| Compound | Symmetry | Theory | Result | experiment |
|---|---|---|---|---|
| Ga2SrTe4 | Cccm | HSE06 hybrid DFT | calculated least direct gap 1.30 eV | Ga2SrTe4 (I4/mcm): band gap = 0.93 eV (powder, 295 K, diffuse reflectance) |
| C14H9LaN2O10 | P-1 | r2SCAN+rVV10 shifted to the HSE06 gap | refractive index at 589 nm (at 25° from a) 1.58; refractive index at 589 nm (at 19° from b) 2.01; refractive index at 589 nm (at 33° from c) 2.15 | - |